Computed values

Crystal & Symmetry & System & Method & Remark & Calculated minimum direct band gap [eV] & expt. \\
\hline
ordered Sn$_{0.125}$Si$_{0.875}$C & P3m1, #156 & - & HSE06@PBE & - & 3.492 & - \\
NaNCO & R3m, #160 & +1.2% biaxial strain parallel to (0001) & r2SCAN meta-GGA & - & 5.164 & - \\
cubic BAs & F$\bar{4}$3m, #216 & P = 6 GPa & mBJ & - & 3.836 & BAs (zinc blende, F-43m) at ambient pressure: smallest direct gap 4.12 eV (300 K, spectroscopic ellipsometry) \\
GaAlN2 & R-3m & +1.6% uniaxial strain along [0001], other dimensions held & HSE06@PBE & - & 4.042 & - \\
In$_2$AlPAs$_2$ & I$\bar{4}$m2, #119 & - & HSE06 hybrid DFT & - & 1.512 & - \\
K2Zn6O7 & P42/mnm & - & r2SCAN meta-GGA & - & 1.368 & - \\
ordered Cd$_{0.5}$Mg$_{0.5}$S$_{0.5}$Se$_{0.5}$ & P3m1, #156 & +1.5% biaxial strain parallel to (0001) & GW (G₀W₀@PBE) & - & 2.627 & - \\
Al2B3N5 & C2 & - & DFT (PBE) & - & 3.847 & - \\
AlSb & F-43m & - & GW (G₀W₀@PBE) & - & 2.338 & smallest direct gap 2.22 eV (300 K) \\
rutile SnO2 & P42/mnm & +1.5% biaxial strain in the (001) plane & r²SCAN+D3(BJ) & - & 1.563 & unstrained SnO2 (rutile, P42/mnm): band gap 3.5 eV \\
CaC$_2$-I & - & - & HSE06@PBE & - & 3.766 & - \\
wurtzite GaSb & P6$_3$mc, #186 & - & DFT (PBEsol) & doubtful: the gap is so narrow that the bands may be crossed or inverted & 0.060 & GaSb (P63mc): band gap 0.84 eV (nanostructure, monochromated valence EELS onset) \\